DFT results

Crystal & Space group & Case & Functional & Remark & Result & experiment \\
\hline
Ba2CuO2Cl & R-3m & - & HSE & - & lattice parameter a 4.258 angstrom; lattice parameter c 28.77 angstrom; volumetric mass density 4.473 g cm⁻³; mean nearest-neighbor separation 2.312 angstrom; mean Cu–neighbor distance (2 nearest neighbors) 1.801 angstrom & a = 4.264, c = 28.57 Å (X-ray diffraction) \\
In7PAs6 & R3m & at 4 GPa & r²SCAN & - & lattice parameter a 4.215 angstrom; lattice parameter c 72.27 angstrom; volumetric mass density 5.752 g cm⁻³; mean nearest-neighbor separation 2.574 angstrom; min. As–1NN distance 2.586 angstrom; longest As–X distance (X = first-shell neighbor) 2.595 angstrom & - \\
BaNiO₃ & P6₃mc, #186 & +2% biaxial strain in the (0001) plane & GGA-PBEsol & - & lattice parameter a 5.699 angstrom; lattice parameter c 4.775 angstrom; volumetric mass density 6.034 g cm⁻³; mean nearest-neighbor separation 2.060 angstrom; min. O–1NN distance 1.869 angstrom; longest O–X distance (X = first-shell neighbor) 1.873 angstrom & unstrained BaNiO3 (P63mc): a = 5.631, c = 4.808 Å (diffraction) \\
LiF & - & - & vdW-DF3-opt2 & - & lattice parameter a 4.014 angstrom & a = 4.02 Å (sodium chloride structure, 298 K) \\
Ba₃FeRuO₈ & R3m, #160 & - & r²SCAN & - & lattice parameter a 5.730 angstrom; lattice parameter c 21.94 angstrom; volumetric mass density 5.566 g cm⁻³; mean nearest-neighbor separation 1.973 angstrom & - \\
half-Heusler LuPtBi & F4̄3m, #216 & - & HSE & - & lattice parameter a 6.621 angstrom & a = 6.58 Å (half-Heusler (MgAgAs type), single crystal, X-ray diffraction) \\
InGa2P2As & I-4m2 & at 1.5 GPa & r²SCAN & - & lattice parameter a 3.978 angstrom; lattice parameter c 16.98 angstrom; volumetric mass density 4.833 g cm⁻³; mean nearest-neighbor separation 2.408 angstrom; min. In–1NN distance 2.517 angstrom; longest In–X distance (X = first-shell neighbor) 2.517 angstrom & - \\
AgAlTe₂ & I4̄2d, #122 & - & MS2 & - & lattice parameter a 6.295 angstrom; lattice parameter c 12.080 angstrom & a = 6.29, c = 11.83 Å (chalcopyrite) \\
LaYIr₂Al & C2, #5 & - & GGA-PBEsol & doubtful: a label or description may not fit the structure that was computed & lattice parameter a 7.107 angstrom & - \\
Sr₃Pt₄Zn₄ & Immm, #71 & - & r²SCAN & - & lattice parameter a 4.266 angstrom; b-axis lattice constant 4.317 angstrom; lattice parameter c 26.04 angstrom & - \\
pyrite FeS₂ & Pa3̄, #205 & - & r²SCAN+D3 & - & lattice parameter a 5.375 angstrom & a = 5.418 Å (pyrite) \\
Mg3Cu8Zn & Cm & Pt substituting for Cu (site 3 of 4), 1 in 24 & r²SCAN & - & lattice parameter a 8.470 angstrom; b-axis lattice constant 4.917 angstrom; lattice parameter c 8.457 angstrom; doped-site bond distance d_avg, averaged over the 6 nearest neighbours 2.540 angstrom; lattice volume change on a per-atom basis 0.918 % & - \\
Ca2Os2Ge2C & C2/m & - & r²SCAN & - & lattice parameter a 11.08 angstrom; b-axis lattice constant 4.137 angstrom; lattice parameter c 7.146 angstrom; volumetric mass density 8.067 g cm⁻³; mean nearest-neighbor separation 2.276 angstrom; angle between the a and c axes of the conventional cell 129.1 ° & - \\
K₂CrO₄ & Pnma, #62 & - & DFT-LDA & - & lattice parameter a 7.445 angstrom; b-axis lattice constant 5.648 angstrom; lattice parameter c 10.052 angstrom & a = 7.663, b = 5.922, c = 10.388 Å (diffraction, on the paper's own axes) \\
CaLaCuGa & F4̄3m, #216 & - & r²SCAN & - & lattice parameter a 7.323 angstrom; volumetric mass density 5.282 g cm⁻³; mean nearest-neighbor separation 3.171 angstrom & - \\
Zr₄NiS₈ & C2/m, #12 & - & r²SCAN & - & lattice parameter a 11.52 angstrom; b-axis lattice constant 7.281 angstrom; lattice parameter c 8.521 angstrom & - \\
U₃Ga₅ & Cmmm, #65 & substitutional germanium on the gallium site (GeGa) (site 2 of 3), 20% Ge & GGA-PBEsol & - & lattice parameter a 8.043 angstrom; b-axis lattice constant 9.019 angstrom; lattice parameter c 3.884 angstrom; doped-site bond distance d_avg, averaged over the 12 nearest neighbours 2.949 angstrom; lattice volume change on a per-atom basis -0.004 % & - \\
defect chalcopyrite ZnGa₂S₄ & - & - & vdW-DF2 & - & lattice parameter a 5.477 angstrom; lattice parameter c 10.728 angstrom & a = 5.274, c = 10.44 Å (thiogallate) \\
SrPd₅Ge₂ & Immm, #71 & at 6 GPa & r²SCAN & - & lattice parameter a 3.899 angstrom; b-axis lattice constant 7.122 angstrom; lattice parameter c 9.850 angstrom; volumetric mass density 9.289 g cm⁻³; mean nearest-neighbor separation 2.512 angstrom; min. Pd–1NN distance 2.414 angstrom & - \\
3R-Lu₂CCl₂ & - & +1% uniaxial strain along [1-100] & r²SCAN+D3(BJ) & - & lattice parameter a 3.611 angstrom; lattice parameter c 27.01 angstrom; volumetric mass density 7.113 g cm⁻³; mean nearest-neighbor separation 2.542 angstrom; min. C–1NN distance 2.440 angstrom; longest C–X distance (X = first-shell neighbor) 2.461 angstrom & unstrained Lu2CCl2 (3-layer polytype, R-3m): a = 3.602, c = 27.16 Å (X-ray diffraction) \\
LiP & P21/c & Ca substituting for Li (9-fold site), 1 in 32 & r²SCAN & - & lattice parameter a 5.627 angstrom; b-axis lattice constant 4.989 angstrom; lattice parameter c 10.27 angstrom; doped-site bond distance d_avg, averaged over the 9 nearest neighbours 2.939 angstrom; lattice volume change on a per-atom basis 1.846 % & - \\
Ge₂O₃ & R3̄, #148 & - & r²SCAN+rVV10 & - & lattice parameter a 4.837 angstrom; volumetric mass density 4.856 g cm⁻³; mean nearest-neighbor separation 1.901 angstrom & - \\
Hf₂InC MAX phase & P6₃/mmc, #194 & - & GGA-PBE & - & lattice parameter a 3.327 angstrom; lattice parameter c 14.881 angstrom & a = 3.308 Å (powder, X-ray diffraction) \\
(NH₄)₆Sb₄(SO₄)₃F₁₂ & P3, #143 & - & HSE & it relaxed far from the starting structure & lattice parameter a 17.396 angstrom; lattice parameter c 7.617 angstrom & a = 16.993, c = 7.514 Å (trigonal, single crystal, 153 K, X-ray diffraction) \\
Sr4Au4AsPBi2 & P3m1 & - & r²SCAN & - & lattice parameter a 4.662 angstrom; lattice parameter c 17.33 angstrom; volumetric mass density 8.464 g cm⁻³; mean nearest-neighbor separation 2.920 angstrom & - \\
Cu₂Te₂O₅Cl₂ & P4̄, #81 & substitutional bromine on the chlorine site (BrCl), 1 in 8 & r²SCAN & not the ground state & lattice parameter a 7.726 angstrom; lattice parameter c 6.329 angstrom; average distance from the impurity site to its closest neighbour 2.370 angstrom; lattice volume change on a per-atom basis 0.973 % & - \\
AlNb2Mo & Immm & - & r²SCAN & - & lattice parameter a 3.374 angstrom; b-axis lattice constant 4.518 angstrom; lattice parameter c 8.842 angstrom; volumetric mass density 7.607 g cm⁻³; mean nearest-neighbor separation 2.709 angstrom; minimum distance from Mo to any other atom 2.672 angstrom & - \\
Bi₂Se₃O₁₀ & C2/c, #15 & substitutional cobalt on the bismuth site (CoBi), 1 in 4 & HSE & - & lattice parameter a 15.95 angstrom; b-axis lattice constant 7.921 angstrom; lattice parameter c 8.076 angstrom; doped-site bond distance d_avg, averaged over the 7 nearest neighbours 2.302 angstrom; lattice volume change on a per-atom basis -0.557 % & - \\
Ga₆AlP₃As₄ & Cm, #8 & substitutional lead on the gallium site (PbGa) (site 3 of 6), 1 in 18 & r²SCAN & - & lattice parameter a 6.867 angstrom; b-axis lattice constant 3.966 angstrom; lattice parameter c 22.89 angstrom; doped-site bond distance d_avg, averaged over the 4 nearest neighbours 2.723 angstrom; lattice volume change on a per-atom basis 2.195 % & - \\
Ni₅As & C2/m, #12 & substitutional zinc on the arsenic site (ZnAs), 1 in 6 & r²SCAN & - & lattice parameter a 4.985 angstrom; b-axis lattice constant 6.968 angstrom; lattice parameter c 7.557 angstrom; doped-site bond distance d_avg, averaged over the 8 nearest neighbours 2.501 angstrom; lattice volume change on a per-atom basis -0.729 % & - \\
orthorhombic CuGeO₃ & - & - & r²SCAN+D3(BJ) & not the ground state; doubtful: two programs disagree under rVV10 & lattice parameter a 8.249 angstrom; b-axis lattice constant 2.937 angstrom; lattice parameter c 4.844 angstrom; mean Ge–neighbor distance (4 nearest neighbors) 1.760 angstrom & a = 8.475, b = 2.943, c = 4.802 Å (on the paper's own axes) \\
RuB₂ & Pmmn, #59 & -1% biaxial strain in the (100) plane & r²SCAN & - & lattice parameter a 2.890 angstrom; b-axis lattice constant 4.596 angstrom; lattice parameter c 3.998 angstrom; volumetric mass density 7.672 g cm⁻³; mean nearest-neighbor separation 1.927 angstrom; min. B–1NN distance 1.819 angstrom & RuB2 (Pmmn): a = 2.866 Å (powder XRD, on the paper's own axes); unstrained RuB2 (Pmmn): density 7.567 g/cm³ (X-ray) \\